Calculated properties

With r2SCAN, we obtain for SrAg2Au3 [P6/mmm, no. 191] a modulus of rigidity of 29.0 GPa, a Young's modulus E of 78.8 GPa, a negative ratio of transverse to axial strain of 0.36, a ρ of 11.6 g cm⁻³, a bulk modulus −V(∂P/∂V) of 91.1 GPa and a universal anisotropy factor AU of 0.13. With r2SCAN, we obtain for BaAgGa2Si [Imm2, no. 44] a modulus of rigidity of 35.4 GPa, a Young's modulus E of 88.9 GPa, a negative ratio of transverse to axial strain of 0.26, a ρ of 6.22 g cm⁻³, a bulk modulus −V(∂P/∂V) of 60.3 GPa and a universal anisotropy factor AU of 0.34. With r2SCAN, we obtain for Cu2AgAu2Al2 [C2/m] a modulus of rigidity of 36.0 GPa, a Young's modulus E of 98.9 GPa, a negative ratio of transverse to axial strain of 0.37, a ρ of 10.9 g cm⁻³, a bulk modulus −V(∂P/∂V) of 128 GPa and a universal anisotropy factor AU of 3.1. Calculations on Ti4InC2Se [P-6m2] with r2SCAN yield a modulus of rigidity of 114 GPa, a Young's modulus E of 273 GPa, a negative ratio of transverse to axial strain of 0.20, a ρ of 5.96 g cm⁻³, a bulk modulus −V(∂P/∂V) of 149 GPa and a universal anisotropy factor AU of 0.02. Calculations on Ca2PdCu [P2_1/m, no. 11] with r2SCAN yield a modulus of rigidity of 22.7 GPa, a Young's modulus E of 58.6 GPa, a negative ratio of transverse to axial strain of 0.29, a ρ of 4.42 g cm⁻³, a bulk modulus −V(∂P/∂V) of 46.1 GPa and a universal anisotropy factor AU of 0.30. With r2SCAN, we obtain for Y2CuN [Cmcm, no. 63] a modulus of rigidity of 48.8 GPa, a Young's modulus E of 126 GPa, a negative ratio of transverse to axial strain of 0.29, a ρ of 5.91 g cm⁻³, a bulk modulus −V(∂P/∂V) of 98.6 GPa and a universal anisotropy factor AU of 0.65. With r2SCAN, we obtain for NaCdAlF6 [Pnma, no. 62] a modulus of rigidity of 28.3 GPa, a Young's modulus E of 74.1 GPa, a negative ratio of transverse to axial strain of 0.31, a ρ of 4.09 g cm⁻³, a bulk modulus −V(∂P/∂V) of 61.8 GPa and a universal anisotropy factor AU of 0.90. With r2SCAN, we obtain for YMnSe3 [Pnma, no. 62] a modulus of rigidity of 29.0 GPa, a Young's modulus E of 76.9 GPa, a negative ratio of transverse to axial strain of 0.32, a ρ of 5.88 g cm⁻³, a bulk modulus −V(∂P/∂V) of 71.1 GPa and a universal anisotropy factor AU of 0.51. With r2SCAN, we obtain for YbPb [P4/mmm, no. 123] a modulus of rigidity of 22.7 GPa, a Young's modulus E of 58.5 GPa, a negative ratio of transverse to axial strain of 0.29, a ρ of 11.2 g cm⁻³, a bulk modulus −V(∂P/∂V) of 45.7 GPa and a universal anisotropy factor AU of 0.08. With r2SCAN, we obtain for Lu2Nb4Ga3C3 [Cmcm, no. 63] a modulus of rigidity of 86 GPa and a Young's modulus E of 215 GPa. Calculations on ordered Mg0.5Zn0.5Co2S4 [F-43m, no. 216] with r2SCAN yield a modulus of rigidity of 53.1 GPa, a Young's modulus E of 137 GPa, a negative ratio of transverse to axial strain of 0.29, a ρ of 4.27 g cm⁻³, a bulk modulus −V(∂P/∂V) of 111 GPa and a universal anisotropy factor AU of 0.38. With r2SCAN, we obtain for LaZn3N3 [P6_3/mmc, no. 194] a modulus of rigidity of 73.5 GPa, a Young's modulus E of 187 GPa, a negative ratio of transverse to axial strain of 0.27, a ρ of 6.72 g cm⁻³, a bulk modulus −V(∂P/∂V) of 137 GPa and a universal anisotropy factor AU of 0.10. Calculations on AuInTe2 [I-42m] with r2SCAN+rVV10 yield a modulus of rigidity of 8.9 GPa, a Young's modulus E of 23.7 GPa, a negative ratio of transverse to axial strain of 0.33, a ρ of 7.06 g cm⁻³, a bulk modulus −V(∂P/∂V) of 22.4 GPa and a universal anisotropy factor AU of 7.4. With r2SCAN, we obtain for CaBeGe [I4_1md, no. 109] a modulus of rigidity of 49 GPa and a Young's modulus E of 117 GPa. Calculations on CaNi12 [I4/mmm, no. 139] with r2SCAN yield a modulus of rigidity of 78.7 GPa, a Young's modulus E of 203 GPa, a negative ratio of transverse to axial strain of 0.29, a ρ of 8.00 g cm⁻³, a bulk modulus −V(∂P/∂V) of 163 GPa and a universal anisotropy factor AU of 0.28. Calculations on Hf2Zn2Ga [Cmmm, no. 65] with r2SCAN yield a modulus of rigidity of 71.2 GPa, a Young's modulus E of 179 GPa, a negative ratio of transverse to axial strain of 0.26, a ρ of 10.9 g cm⁻³, a bulk modulus −V(∂P/∂V) of 123 GPa and a universal anisotropy factor AU of 0.28. Calculations on Zr3AlC4 [Pm-3m, no. 221] with r2SCAN yield a modulus of rigidity of 136 GPa and a Young's modulus E of 336 GPa. With r2SCAN+rVV10, we obtain for bismoclite (bismuthyl chloride) a modulus of rigidity of 34.2 GPa, a Young's modulus E of 86.6 GPa, a negative ratio of transverse to axial strain of 0.26, a ρ of 7.76 g cm⁻³, a bulk modulus −V(∂P/∂V) of 51.2 GPa and a universal anisotropy factor AU of 1.4. As measured, BiOCl (P4/nmm) has a density of 7.72 g/cm³ (tetragonal, 298 K). As measured, BiOCl (P4/nmm) has a bulk modulus of 54 GPa (nanostructure, high-pressure X-ray diffraction). With r2SCAN+rVV10, we obtain for NiAs-type niobium(II) sulfide a modulus of rigidity of 106 GPa and a Young's modulus E of 268 GPa. With r2SCAN, we obtain for ScMg5 [Cmmm, no. 65] a modulus of rigidity of 17.5 GPa, a Young's modulus E of 46.2 GPa, a negative ratio of transverse to axial strain of 0.32, a ρ of 2.02 g cm⁻³, a bulk modulus −V(∂P/∂V) of 43.0 GPa and a universal anisotropy factor AU of 24. With r2SCAN+rVV10, we obtain for Rb3OBr [Pm-3m] a modulus of rigidity of 12.2 GPa, a Young's modulus E of 30.6 GPa, a negative ratio of transverse to axial strain of 0.26, a ρ of 3.66 g cm⁻³, a bulk modulus −V(∂P/∂V) of 21.1 GPa and a universal anisotropy factor AU of 1.0. With r2SCAN, we obtain for Sn2(BF4)F3 [Pnma, no. 62] a modulus of rigidity of 4 GPa and a Young's modulus E of 12 GPa. With r2SCAN+rVV10, we obtain for ZnBeTe2 [I-42d, no. 122] a modulus of rigidity of 33 GPa and a Young's modulus E of 83 GPa. With r2SCAN, we obtain for TaAlGe [F222, no. 22] a modulus of rigidity of 92.4 GPa, a Young's modulus E of 232 GPa, a negative ratio of transverse to axial strain of 0.26, a ρ of 9.64 g cm⁻³, a bulk modulus −V(∂P/∂V) of 156 GPa and a universal anisotropy factor AU of 1.2.